DFT results

Ca-site Co in cubic calcium metasilicate perovskite (with 25% cobalt) was studied in PBEsol+DMFT, where its max. long-lived d moment (PM state) equals 2.944 μB and its max. d-shell μ_inst equals 2.953 μB.
Within r2SCAN, orthorhombic Mo7Ta (Pmmm) is found to have a 450 nm reflectance of 59 %, a 550 nm reflectance of 58 %, a 633 nm reflectance of 59 % and a 650 nm reflectance of 60 %.
Within MACE-MPA-0 (machine-learned potential), cubic Co16FeRu3Zr4 (P-43m) is found to have a speed of sound (shear waves, polycrystal) of 2.866 km/s and an elastic Debye temperature θD of 406.4 K.
Within SevenNet-0 (machine-learned potential), Ni-site Mn (6-fold site) in cubic Ge6Ni7Ti4 (Im-3m) (on 1 of 14 sublattice sites) is found to have a substitution energy of 0.3 eV.
trigonal Au2SbTe2 (P-3m1) was studied in r2SCAN+rVV10, where its real dielectric function ε1(633 nm) equals -16 and its imaginary part of the relative permittivity at 633 nm equals 26.
Within r2SCAN, hexagonal Cu2GeLa2Si (P-6m2) is found to have a dimensionless electron–phonon coupling (EPC) strength λ of 0.21, a share of the total EPC constant due to the three lowest-frequency phonon branches of 23 %, a critical temperature for superconductivity of 0.00 K, an anisotropic superconducting transition temperature of 0.00 K, a phonon-enhanced Sommerfeld coefficient of 4.1 mJ/(K² mol of formula units) and a N_↑(EF) + N_↓(EF) of 0.24 per eV per atom.
monoclinic Ag2MnSSe3 (Pc) was studied in r2SCAN+rVV10, where its mass density equals 5.75 g/cm3, its signed distance to the hull of all other phases (positive above) equals 28 meV atom⁻¹, its cohesive energy Ec equals 3.35 eV/atom and its N(EF) equals 0.27 per eV per atom.
CuAu(101) on TaN-ended Ta2N(11−21) (ε-Fe2N structure) was studied in r2SCAN+rVV10, where its reversible work per unit area to separate the interface into two free surfaces equals 3.13 J m-2, its interfacial work of adhesion (bounded above by 2γ of the metal) equals 2.81 J m-2, its equilibrium contact angle equals 0 ° and its interfacial separation equals 2.28 Å.
NiCoP2O7 (C2) was studied in r2SCAN+U and HSE06, where its C11 equals 249 GPa, its C12 equals 77.2 GPa, its C13 equals 106 GPa, its C22 equals 234 GPa, its C23 equals 133 GPa and its C33 equals 230 GPa.
orthorhombic AsP4 (Cmc21) was studied in HSEsol, where its net magnetization equals 0.0 μ_B/atom.
Within r2SCAN, Zr3S4 (Cmmm) is found to have a N(EF) of 0.48 per eV per atom.
Within r2SCAN, tetragonal ScZr8 (I4/mmm) is found to have a ħω_p of 4.51 eV, a r.m.s. Fermi speed of 3.48 ×10⁵ m/s, a figure of merit ρ0λ of 9.19 ×10⁻¹⁶ Ω m², a lowest plasma frequency ωp of 4.37 eV, a maximum plasma frequency of 4.79 eV and a ρλ product along the best axis of 8.33 ×10⁻¹⁶ Ω m².
orthorhombic Ag2Ca3Ga2 (Pbcm) was studied in r2SCAN, where its maximum ρλ over the transport axes equals 47.3 ×10⁻¹⁶ Ω m².
Within r2SCAN, a (110)-oriented film of Co2Ni2Pt (about 7 Å thick, orientation given in the ordered crystal's axes, with palladium in place of the outermost platinum) is found to have a net magnetization of 1.1 μ_B/atom.
triclinic CrNO5Ta2 (P1) was studied in r2SCAN+U, where its splitting between the top valence band and the next same-spin band equals 0.31 eV.
An In-on-Bi antisite defect in monoclinic Bi3In5S12 (C2/m) (Wyckoff position 4i (0.45, 0, 0.29)) was studied in r2SCAN with HSE06 band edges (remark: further charges may be stable), where its PL FWHM (300 K, hole capture, initial charge -2) equals 0.37 eV.
the a-Ta0.6Nb0.4O2.5/Si3Ge heterojunction was studied in r2SCAN with hybrid band edges (remark: a learned potential made the glass; this method failed its lab check), where its ΔEc (barrier for electrons) equals 0.557 eV and its ΔEv (barrier for holes) equals 3.958 eV.
orthorhombic LiNNi (Pmc21) (double counting: fixed, bands: pbesol, kelvin: 600) was studied in PBEsol+DMFT at 600 K with a fixed double counting, paramagnetic, where its paramagnetic DMFT band gap equals 0.0 eV, its m*/m_DFT from DMFT equals 1.45, its electronic specific heat coefficient γ per formula unit from dynamical mean-field theory equals 6.6 mJ/(mol K²), its maximum persistent local moment μ_loc (one Cartesian component, paramagnetic DMFT) equals 0.23 μB and its maximum root-mean-square z component of the instantaneous local moment in DMFT equals 1.16 μB.
tetragonal Mg4Pt2Y (P42/mnm) was studied in r2SCAN, where its mean atomic volume equals 20 A^3/atom.
Within HISS, orthorhombic Pb4SeTe3 (Cmmm) is found to have a theoretical smallest direct gap of 0.832 eV.
monoclinic BaNbSe5Zr (C2/m) was studied in r2SCAN+rVV10, where its theoretical Eg equals 0.0 eV.
Within vdW-DF3-opt2, ErAG garnet is found to have a lattice parameter along the a axis of 11.969 Å. When it is measured, a = 11.993 Å (293 K, diffraction).
Within r2SCAN, monoclinic AsGeNaO5 (C2/c) is found to have an rms atomic displacement of sodium per Cartesian direction at 298 K of 0.109 Å, an rms atomic displacement of germanium per Cartesian direction at 298 K of 0.062 Å, an rms atomic displacement of arsenic per Cartesian direction at 298 K of 0.059 Å and an rms atomic displacement of oxygen per Cartesian direction at 298 K of 0.082 Å.
Within r2SCAN+rVV10, monoclinic AgK3Pu2S6 (C2/m) is found to have a saturation magnetization of 0.31 T.